Laboratory data

formula	unit cell volume (experimental) [Å³]
CaCu3Co4O12 (Im-3, 40 atoms per cell)	361
KZn4SbO7 (P63mc, 26 atoms per cell, 293 K, diffraction)	325
C8H16Au2MnN8O8 (P-1, 43 atoms per cell, 293 K, diffraction)	554
K2NaAlF6 (Pa-3, Z = 4, diffraction)	530